Computed values

MACE-MPA-0 (machine-learned potential) gives lanthanum iron oxide (LaFeO$_{3}$) (Pm$\bar{3}$m) a V/N of 12.3 A^3/atom. As measured, LaFeO3 (Pnma) has a volume of 12.14 Å³/atom (275 K, diffraction).
r²SCAN predicts that a (11$\bar{2}$2) slab of titanium vanadium germanide (Ti$_{4}$VGe$_{3}$) (P$\bar{3}$1m) has a γ$_{surf}$ of 1.94 J m-2.
evGW0@r2SCAN predicts that ordered In$_{0.5}$Ga$_{0.25}$Al$_{0.25}$Sb (Pmm2) has a calculated bandgap energy of 0.80 eV.
r²SCAN gives the Mn-Fe-Ni-Al compound MnFeNiAl (F$\bar{4}$3m) a magnetic moment per atom of 0.92 μB per atom.
r²SCAN gives a (110) slab of cesium lithium terbium chloride (Cs$_{2}$LiTbCl$_{6}$) (Fm$\bar{3}$m) a γ$_{surf}$ of 0.21 J m-2.
r2SCAN+rVV10 predicts that CsBr$_{2}$F (P4/mmm) has a valence-band separation E$_{v1}$ − E$_{v2}$ of 0.00 eV.
r²SCAN gives BaAg2SnF8 (P2/m) a wavenumber of the highest-lying longitudinal polar phonon of 580 cm⁻¹.
r²SCAN gives Li4CuSi (P4/mmm) a N(E) within ~0.2 eV of E$_{F}$ of 0.298 states/eV per atom, a polarization-averaged intraband plasma energy of 3.593 eV, an intraband plasma energy for polarisation parallel to the basal plane of 4.190 eV, a ħω_p,c of 1.900 eV, a ρ$_{0λ}$ averaged over transport directions of 21.91 10⁻¹⁶ Ω m² and a (ρλ)_ab of 16.29 10⁻¹⁶ Ω m².
r2SCAN+rVV10 predicts that C$_{12}$H$_{15}$FN$_{2}$O$_{4}$ (C2) has a number of electrons in occupied 2p states per N atom of 3.4, a N 2p-band center vs. VBM (occupied states) of -5.75 eV, a number of electrons in occupied 2p states per F atom of 5.3 and a F 2p-band center vs. VBM (occupied states) of -4.74 eV.
GGA-PBEsol gives Cd$_{6}$S$_{3}$Se$_{2}$Te (P31m) a calculated minimum direct band gap of 0.498 eV.
r²SCAN predicts that SnAg$_{2}$S$_{2}$Te (Cmc2$_{1}$) has a V/N of 27.3 A^3/atom.
GGA-PBEsol gives Na$_{6}$S$_{2}$Se (I4/mmm) an E$_{form}$ of -1.06 eV/atom.
HSE gives calcium aluminum tin nitride (CaAlSnN$_{3}$) (Pmn2$_{1}$) a calculated minimum direct band gap of 2.85 eV and a volumetric mass density of 4.49 g/cm³.
the study of a defect (r2SCAN+rVV10, against HSE06's band edges) gives the hydrogen interstitial (H$_{\mathrm{i}}$) in Ga$_{3}$PbTe$_{3}$I$_{2}$ (P3m1) an E$_{f}$(defect) at E$_{F}$ = (E$_{V}$ + E$_{C}$)/2 for the most favorable chemical potentials of 1.39 eV.
r2SCAN shifted to the HSE06 gap predicts that LiAg2PS4 (I-42m) has a n$_{o}$(589 nm) of 2.41 and a refractive index along the c axis at 589 nm of 2.55.
HSE03+SOC predicts that a (001) slab of cesium gold telluride (CsAuTe) (Pmma) (slab thickness = 21.8 Å) has an E$_{vac}$ − E$_{CBM}$ of 2.07 eV.
r²SCAN predicts that the La-Zn-Al-Sn compound La$_{2}$Zn$_{4}$Al$_{3}$Sn (P$\bar{4}$m2) has a shortest Zn–Al distance of 2.47 Å, a shortest Zn–Sn distance of 2.70 Å and a shortest La–Zn distance of 3.32 Å.
rev-vdW-DF2 gives BiSeI (P321) an interlayer sliding barrier of 0.26 meV/Å² and an interlayer sliding barrier (at the harder gap if there are two) of 0.45 meV/Å².
r²SCAN gives potassium scandium aluminum oxide (K$_{2}$ScAlO$_{4}$) (I$\bar{4}$) a V/N of 16.0 A^3/atom.
r2SCAN+rVV10 predicts that potassium gallium sulfide (KGaS$_{2}$) (I$\bar{4}$2d) has a magnetic moment per atom of 0.00 μB per atom.
r²SCAN predicts that GeO2 (I-4m2) (at 600 K) has a third-order force as a percentage of the second-order force for classical thermal displacements of 21.
r2SCAN+U gives Ba2V3HP6O22 (P-1) a T$_{C}$ of 5.2 K, a magnetic transition temperature from mean-field theory (MFT) of 7.8 K, an asymptotic Curie temperature of 7.5 K, a spin-wave bandwidth of 3.4 meV, a spin-wave exchange stiffness D of 7.2 meV Å² and an exchange stiffness of 0.04 pJ/m.
r2SCAN with spin–orbit coupling predicts that CB electrons in thallium bismuth chloride (Tl$_{3}$BiCl$_{6}$) (P4$_{2}$/m) has a S (900 K, doping 1e+18 cm⁻³) of -634 μV K⁻¹, a S (900 K, doping 1e+19 cm⁻³) of -436 μV K⁻¹, a S (900 K, doping 1e+20 cm⁻³) of -243 μV K⁻¹ and a S (900 K, doping 1e+21 cm⁻³) of -71 μV K⁻¹.
r²SCAN gives the Hf-Fe-Ag compound Hf$_{2}$FeAg (P4/mmm) a log-log slope of magnetic moment versus volume of 2.16 and a B of 127 GPa.
r²SCAN gives hafnium molybdenum carbide (Hf$_{2}$Mo$_{2}$C$_{3}$) (R$\bar{3}$m) a magnetic moment per atom of 0.00 μB per atom.
r2SCAN with HSE06 band edges gives interstitial Na in Na2Te2O5 (C2/c) (remark: further charges may be stable) a (1+/0) donor level above the valence band of 2.62 eV and a (1+/0) donor level below the conduction band of 1.47 eV.
r2SCAN with spin–orbit coupling predicts that ordered AgGaTe$_{0.5}$S$_{1.5}$ (C2) has a S (undoped, 900 K) of -630 μV K⁻¹.
r2SCAN+rVV10 and r2SCAN gives defect chalcopyrite Ga$_{2}$HgTe$_{4}$ a C$_{11}$ of 49.4 GPa, a C$_{12}$ of 21.7 GPa, a C$_{13}$ of 28.5 GPa, a C$_{33}$ of 50.5 GPa, a C$_{44}$ of 26.9 GPa and a C$_{66}$ of 23.4 GPa.
r²SCAN gives silver titanium tin sulfide (Ag$_{2}$TiSnS$_{4}$) (Pmn2$_{1}$) an electric field gradient V$_{zz}$ at Sn of -6.66 ×10²¹ V/m² and a Sn quadrupolar asymmetry parameter η$_{Q}$ of 0.52.
r²SCAN gives VRu3Si2 (P4/mmm) a plasma frequency ω$_{p}$ of 4.28 eV, a v$_{F}$,rms of 4.91 ×10⁵ m/s, a product of electrical resistivity ρ and carrier mean free path λ of 15.9 ×10⁻¹⁶ Ω m², a lowest Drude plasma frequency of 2.27 eV, a ħω_p (max) of 4.99 eV and a resistivity–mean free path product along the best axis of 11.7 ×10⁻¹⁶ Ω m².
r2SCAN+U shifted to the HSE06 gap gives PbMgMn2F8 (Cmmm) a zero-frequency electronic refractive index of 1.57, a high-frequency dielectric constant of 2.45, a refractive index at 589 nm of 1.58, a long-wavelength refractive-index anisotropy of 0.030, a birefringence Δn at 589 nm of 0.030 and an Abbe coefficient of 47.
GGA-PBEsol gives Y$_{2}$SbTe (Fd$\bar{3}$m) a unit-cell edge length a of 12.21 Å, a volumetric mass density of 6.229 g/cm³ and a mean nearest-neighbour (NN) spacing of 3.034 Å.